Simulation summary

r2SCAN predicts that hexagonal Sc6MnGa2 (P-62m, hexagonal) has a modulus of rigidity of 44.0 GPa, a Young's modulus E of 109 GPa, a Poisson's ratio (μ) of 0.24, a crystallographic density Dx of 4.05 g/cc, a bulk modulus under hydrostatic loading of 69.6 GPa and a universal anisotropy index A^U of 0.46.
r2SCAN predicts that monoclinic Zn(H2PO2)2·H2O (P2_1/c, monoclinic) has a modulus of rigidity of 12.5 GPa, a Young's modulus E of 33.5 GPa, a Poisson's ratio (μ) of 0.34, a crystallographic density Dx of 2.47 g/cc, a bulk modulus under hydrostatic loading of 34.2 GPa and a universal anisotropy index A^U of 2.6.
r2SCAN+U gives orthorhombic LiFeGeO4 (Imma, orthorhombic) a modulus of rigidity of 81.2 GPa, a Young's modulus E of 204 GPa, a Poisson's ratio (μ) of 0.26, a crystallographic density Dx of 4.65 g/cc, a bulk modulus under hydrostatic loading of 141 GPa and a universal anisotropy index A^U of 0.54.
In the lab, BiPO4 (P3121) shows a density of 5.534 g/cm³ (ximengite, X-ray). In the lab, BiPO4 (P21/c) shows a bulk modulus of 117 GPa (high-pressure powder X-ray diffraction). r2SCAN gives hexagonal bismuth phosphate (P3_121, trigonal) a modulus of rigidity of 42.2 GPa, a Young's modulus E of 104 GPa, a Poisson's ratio (μ) of 0.23, a crystallographic density Dx of 5.51 g/cc, a bulk modulus under hydrostatic loading of 62.9 GPa and a universal anisotropy index A^U of 0.52.
r2SCAN+rVV10 gives rhombohedral KSmS2 (R-3m, rhombohedral) a modulus of rigidity of 30 GPa and a Young's modulus E of 75 GPa.
r2SCAN gives Co3Pt2Ga8 (Cmmm) a modulus of rigidity of 54.7 GPa, a Young's modulus E of 145 GPa, a Poisson's ratio (μ) of 0.33, a crystallographic density Dx of 9.65 g/cc and a bulk modulus under hydrostatic loading of 141 GPa.
r2SCAN+U predicts that monoclinic Ca2MnAsO6 (P2_1/m, monoclinic) has a modulus of rigidity of 88.8 GPa, a Young's modulus E of 225 GPa, a Poisson's ratio (μ) of 0.27, a crystallographic density Dx of 4.71 g/cc, a bulk modulus under hydrostatic loading of 160 GPa and a universal anisotropy index A^U of 0.43.
r2SCAN gives orthorhombic BaPbGeO4 (P2_12_12_1, orthorhombic) a modulus of rigidity of 27.9 GPa, a Young's modulus E of 71.3 GPa, a Poisson's ratio (μ) of 0.28, a crystallographic density Dx of 6.53 g/cc, a bulk modulus under hydrostatic loading of 49.7 GPa and a universal anisotropy index A^U of 0.46.